DFT results

K3TaO8 (I-42m) by HSE06 => band strength A of the most intense infrared absorption with the HSE06 hybrid functional 594 km/mol per formula unit, volume-normalized sum of all IR mode intensities calculated with HSE06 12.79 km/mol per Å³, HSE06 IR intensity ratio I_max/ΣI 25 %, highest Γ-point phonon frequency without LO–TO splitting (HSE06) 955 cm⁻¹ [experiment: highest zone-centre phonon = 833 cm⁻¹ (powder, room-temperature Raman)]